DFT results

Within PET-OMAD-S (machine-learned potential), L12 PdPt3 is found to have a shear modulus (VRH average) of 54.94 GPa, a Young's modulus (Voigt–Reuss–Hill average) of 153.8 GPa, a largest normal-mode wavenumber at the simulation cell's Brillouin-zone center of 212.2 1/cm, a mixing energy relative to Pd and Pt in the Fm-3m structure of -35.46 meV per atom, a Poisson's ratio (Voigt–Reuss–Hill average) of 0.399 and a longitudinal acoustic velocity (polycrystalline average) of 4.114 km/s.
ThCr2Si2-type LaCo2Si2 (No. 139) was studied in PET-OMAD-S (machine-learned potential), where its shear modulus (VRH average) equals 82.04 GPa, its Young's modulus (Voigt–Reuss–Hill average) equals 202.1 GPa, its second-order elastic constant C11 equals 239.5 GPa, its second-order elastic constant C12 equals 94.15 GPa, its second-order elastic constant C13 equals 87.03 GPa and its second-order elastic constant C33 equals 149.0 GPa.
Within PBEsol, CdHgS2 (No. 115) is found to have a shear modulus (VRH average) of 16.60 GPa, a Young's modulus (Voigt–Reuss–Hill average) of 45.64 GPa, a second-order elastic constant C11 of 89.65 GPa, a second-order elastic constant C12 of 38.82 GPa and a second-order elastic constant C13 of 54.74 GPa.
When NaCl (Fm-3m) is measured, the shear modulus is 15.3 GPa (halite), the Young's modulus is 40 GPa (polycrystal, hot forged), the C11 is 48.7 GPa (halite, single crystal), the C12 is 12.4 GPa (cubic, single crystal) and the C44 is 12.7 GPa (rock-salt, single crystal, bending and twisting rods). Within LDA, rock-salt NaCl (Fm-3m) is found to have a shear modulus (VRH average) of 17.75 GPa, a Young's modulus (Voigt–Reuss–Hill average) of 44.96 GPa, a second-order elastic constant C11 of 70.50 GPa, a second-order elastic constant C12 of 12.99 GPa and a second-order elastic constant C44 of 12.71 GPa.
Within MACE-MPA-0 (machine-learned potential), barium tellurate (No. 88) is found to have a shear modulus (VRH average) of 24.46 GPa, a Young's modulus (Voigt–Reuss–Hill average) of 64.24 GPa, a second-order elastic constant C11 of 93.18 GPa, a second-order elastic constant C12 of 48.99 GPa, a second-order elastic constant C13 of 38.98 GPa and a second-order elastic constant C33 of 79.73 GPa.
Within PET-OMAD-S (machine-learned potential), PbSb2O6-type strontium metaantimonate is found to have a shear modulus (VRH average) of 44.80 GPa, a Young's modulus (Voigt–Reuss–Hill average) of 115.7 GPa, a second-order elastic constant C11 of 217.4 GPa, a second-order elastic constant C12 of 103.1 GPa, a second-order elastic constant C13 of 49.72 GPa and a second-order elastic constant C33 of 94.44 GPa.
B2AsBi (P-4m2) was studied in PBEsol, where its shear modulus (VRH average) equals 86.77 GPa, its Young's modulus (Voigt–Reuss–Hill average) equals 204.6 GPa, its second-order elastic constant C11 equals 237.0 GPa, its second-order elastic constant C12 equals 20.61 GPa and its second-order elastic constant C13 equals 60.07 GPa.
LiAu2Al (No. 225) was studied in PET-OMAD-S (machine-learned potential), where its shear modulus (VRH average) equals 36.05 GPa, its Young's modulus (Voigt–Reuss–Hill average) equals 96.82 GPa, its second-order elastic constant C11 equals 124.5 GPa, its second-order elastic constant C12 equals 91.82 GPa, its second-order elastic constant C44 equals 60.75 GPa and its Poisson's ratio (Voigt–Reuss–Hill average) equals 0.343.
Within PET-OMAD-S (machine-learned potential), ε-zirconium(II) hydride (No. 139) is found to have a shear modulus (VRH average) of 22.69 GPa, a Young's modulus (Voigt–Reuss–Hill average) of 64.27 GPa, a second-order elastic constant C11 of 183.9 GPa, a second-order elastic constant C12 of 108.3 GPa, a second-order elastic constant C13 of 112.1 GPa and a second-order elastic constant C33 of 135.3 GPa.
Ca3VO4 (No. 221) was studied in r2SCAN, where its shear modulus (VRH average) equals 89.21 GPa, its Young's modulus (Voigt–Reuss–Hill average) equals 217.8 GPa, its highest spin moment of any atom equals 2.336 μB, its Poisson's ratio (Voigt–Reuss–Hill average) equals 0.221, its longitudinal acoustic velocity (polycrystalline average) equals 8.059 km/s and its polycrystalline shear wave velocity equals 4.824 km/s.
TaNbCN (No. 156) was studied in MACE-MPA-0 (machine-learned potential), where its shear modulus (VRH average) equals 139.1 GPa, its Young's modulus (Voigt–Reuss–Hill average) equals 365.8 GPa, its second-order elastic constant C11 equals 529.0 GPa, its second-order elastic constant C12 equals 232.8 GPa, its second-order elastic constant C13 equals 222.3 GPa and its second-order elastic constant C33 equals 558.0 GPa.
Within MACE-MPA-0 (machine-learned potential), TiVSi2 (No. 123) is found to have a shear modulus (VRH average) of 46.15 GPa, a Young's modulus (Voigt–Reuss–Hill average) of 122.0 GPa, a second-order elastic constant C11 of 186.7 GPa, a second-order elastic constant C12 of 150.0 GPa, a second-order elastic constant C13 of 15.76 GPa and a second-order elastic constant C33 of 288.9 GPa.
ferroelectric sodium nitrite (+2.25% shear, axes [010] and [100]) was studied in PBEsol, where its shear modulus (VRH average) equals 11.54 GPa, its Young's modulus (Voigt–Reuss–Hill average) equals 30.24 GPa, its E_strained − E_unstrained equals 0.213 meV per atom, its shearing stress equals 0.227 GPa and its Poisson's ratio (Voigt–Reuss–Hill average) equals 0.310.
Within PBEsol, Rb2IBr (No. 123) is found to have a shear modulus (VRH average) of 5.96 GPa, a Young's modulus (Voigt–Reuss–Hill average) of 15.36 GPa, a largest normal-mode wavenumber at the simulation cell's Brillouin-zone center of 95.43 1/cm, a RbI–RbBr mixing energy (Fm-3m endmembers as reference) of 16.25 meV per atom, a Poisson's ratio (Voigt–Reuss–Hill average) of 0.289 and a longitudinal acoustic velocity (polycrystalline average) of 2.392 km/s.
Experimentally, InN (P63mc) has a C12 of 104 GPa (wurtzite, 300 K). Experimentally, InN (P63mc) has a C11 of 225 GPa (film, grazing-incidence inelastic x-ray scattering), a C13 of 108 GPa (film, grazing-incidence inelastic x-ray scattering) and a C33 of 265 GPa (film, grazing-incidence inelastic x-ray scattering). wurtzite InN (P63mc) was studied in GFN1-xTB (tight binding), where its shear modulus (VRH average) equals 28.57 GPa, its Young's modulus (Voigt–Reuss–Hill average) equals 76.25 GPa, its second-order elastic constant C11 equals 118.8 GPa, its second-order elastic constant C12 equals 56.97 GPa, its second-order elastic constant C13 equals 52.35 GPa and its second-order elastic constant C33 equals 131.0 GPa.
rocksalt scandium monoselenide was studied in PET-OMAD-S (machine-learned potential), where its shear modulus (VRH average) equals 41.83 GPa, its Young's modulus (Voigt–Reuss–Hill average) equals 109.5 GPa, its second-order elastic constant C11 equals 229.2 GPa, its second-order elastic constant C12 equals 28.78 GPa, its second-order elastic constant C44 equals 21.14 GPa and its Poisson's ratio (Voigt–Reuss–Hill average) equals 0.309.
Within SevenNet-l3i5 (machine-learned potential), WVN (No. 160) is found to have a shear modulus (VRH average) of 39.14 GPa, a Young's modulus (Voigt–Reuss–Hill average) of 111.8 GPa, a second-order elastic constant C11 of 363.2 GPa, a second-order elastic constant C12 of 261.5 GPa, a second-order elastic constant C13 of 198.5 GPa and a second-order elastic constant C33 of 320.3 GPa.
GaAl2N3 (P3m1) was studied in PBEsol, where its shear modulus (VRH average) equals 113.6 GPa, its Young's modulus (Voigt–Reuss–Hill average) equals 286.1 GPa, its second-order elastic constant C11 equals 388.3 GPa, its second-order elastic constant C12 equals 120.8 GPa and its second-order elastic constant C13 equals 85.14 GPa.
Measurements on Si (Fd-3m) find a shear modulus of 67 GPa (diamond, 298 K, in the (111) plane), a Young's modulus of 160 GPa (roughly), a Poisson's ratio of 0.28 (298 K) and a Knoop hardness of 1150 kgf/mm², or 11.28 GPa (diamond, 300 K). c-elemental silicon was studied in PBEsol, where its shear modulus (VRH average) equals 61.61 GPa, its Young's modulus (Voigt–Reuss–Hill average) equals 151.7 GPa, its energy with respect to the hexagonal diamond structure equals -9.21 meV per atom, its Poisson's ratio (Voigt–Reuss–Hill average) equals 0.231 and its empirical Vickers hardness estimate equals 9.304 GPa.
Within PET-OMAD-S (machine-learned potential), AlBNP (P3m1) is found to have a shear modulus (VRH average) of 101.2 GPa, a Young's modulus (Voigt–Reuss–Hill average) of 252.5 GPa, a second-order elastic constant C11 of 333.2 GPa, a second-order elastic constant C12 of 90.87 GPa, a second-order elastic constant C13 of 66.10 GPa and a second-order elastic constant C33 of 384.7 GPa.
Within PET-OMAD-S (machine-learned potential), ZrSi5N8 (No. 216) is found to have a shear modulus (VRH average) of 130.0 GPa, a Young's modulus (Voigt–Reuss–Hill average) of 338.0 GPa, a second-order elastic constant C11 of 377.2 GPa, a second-order elastic constant C12 of 234.3 GPa and a second-order elastic constant C44 of 193.9 GPa.
Co2HfSi2 (I4/mmm) was studied in PET-OMAD-S (machine-learned potential), where its shear modulus (VRH average) equals 103.2 GPa, its Young's modulus (Voigt–Reuss–Hill average) equals 262.0 GPa, its Poisson's ratio (Voigt–Reuss–Hill average) equals 0.269, its longitudinal acoustic velocity (polycrystalline average) equals 6.015 km/s, its polycrystalline shear wave velocity equals 3.383 km/s and its Debye temperature from elastic constants equals 476.9 K.
Within PBEsol, In2GaN3 (P-3m1) is found to have a shear modulus (VRH average) of 97.28 GPa, a Young's modulus (Voigt–Reuss–Hill average) of 249.9 GPa, a second-order elastic constant C11 of 328.4 GPa, a second-order elastic constant C12 of 150.5 GPa and a second-order elastic constant C13 of 97.60 GPa.
In experiments on BN (F-43m) at ambient pressure, the C12 is 190 GPa. In experiments on BN (cubic (c-BN), F-43m) at ambient pressure, the C11 is 820 GPa. In experiments on BN (cubic, F-43m) at ambient pressure, the Young's modulus is 900 GPa and the C44 is 480 GPa. In experiments on BN (zincblende, F-43m) at ambient pressure, the shear modulus is 399 GPa (single crystal, Brillouin scattering). c-boron nitride (under 10 GPa) was studied in PBEsol, where its shear modulus (VRH average) equals 406.4 GPa, its Young's modulus (Voigt–Reuss–Hill average) equals 923.3 GPa, its second-order elastic constant C11 equals 838.0 GPa, its second-order elastic constant C12 equals 215.2 GPa and its second-order elastic constant C44 equals 485.6 GPa.